Calculated properties

r²SCAN run on tetragonal NaAcOCl2 (No. 129) finished: volume = 22.8 Å³ per atom
r²SCAN run on monoclinic gadolinium(III) oxide (No. 12) finished: volume = 14.4 Å³ per atom [expt.: Gd2O3 (Ia-3): volume = 15.70 Å³/atom (diffraction)]
r²SCAN+rVV10 run on monoclinic SrBe2B (No. 12) finished: volume = 15.9 Å³ per atom
r²SCAN run on rhombohedral perovskite potassium niobium oxide finished: volume = 13.0 Å³ per atom [expt.: KNbO3 (P4mm): volume = 12.98 Å³/atom (diffraction)]
r²SCAN run on orthorhombic Ag7Al3 (No. 25) finished: volume = 16.8 Å³ per atom
r²SCAN run on rhombohedral MgTi(BO3)2 (No. 148) finished: volume = 9.1 Å³ per atom
HSEsol run on AgCuInGaTe4 (I-4) finished: volume = 29.5 Å³ per atom
r²SCAN+rVV10 run on monoclinic Bi4CdSe7 (No. 11) finished: volume = 28.0 Å³ per atom
r²SCAN run on CuAl2-type dichromium boride finished: volume = 9.2 Å³ per atom [expt.: volume = 9.67 Å³/atom (diffraction)]
rev-vdW-DF2 run on triclinic C16H10O4S10 (No. 2), at a pressure of 2 GPa (remark: doubtful: the cell isn't fully relaxed) finished: volume = 11.9 Å³ per atom [expt.: C16H10O4S10 (P-1) at ambient pressure: volume = 13.41 Å³/atom (110 K, diffraction)]
PBEsol run on orthorhombic Hf4C3S (No. 65) finished: volume = 13.3 Å³ per atom
PBEsol run on tetragonal CsK2InBr4 (No. 139), at a pressure of 4 GPa finished: volume = 32.4 Å³ per atom
r²SCAN+rVV10 run on monoclinic C13H13CuN3O3 (No. 4) finished: volume = 9.8 Å³ per atom
r²SCAN run on trigonal SiTeS (No. 154) finished: volume = 42.9 Å³ per atom
r²SCAN run on tetragonal Sr2MgAg4Ga3 (No. 115) finished: volume = 22.4 Å³ per atom
SCAN+rVV10 run on rhombohedral YInCO (No. 166) finished: volume = 15.5 Å³ per atom
PET-OMat-S (machine-learned potential) run on Ta4IrCo (P4/mcc) finished: volume = 16.6 Å³ per atom
r²SCAN run on YAuAgIn (F-43m) finished: volume = 20.9 Å³ per atom
PET-MAD-S 1.6 (machine-learned potential) run on CsO2Cl (Cmcm) finished: volume = 22.7 Å³ per atom
r²SCAN run on monoclinic MnRu3As8 (No. 10) finished: volume = 17.1 Å³ per atom
r²SCAN run on tetragonal TaRuRhGe (No. 119) finished: volume = 14.7 Å³ per atom
LDA run on GaAl6P7 (I-4m2) finished: volume = 20.1 Å³ per atom
r²SCAN run on orthorhombic Ca2ZnO3 (No. 71) finished: volume = 12.4 Å³ per atom
PBEsol run on tetragonal HfZr2Ru3 (No. 123), ε_[001] = -3%, uniaxial finished: volume = 16.5 Å³ per atom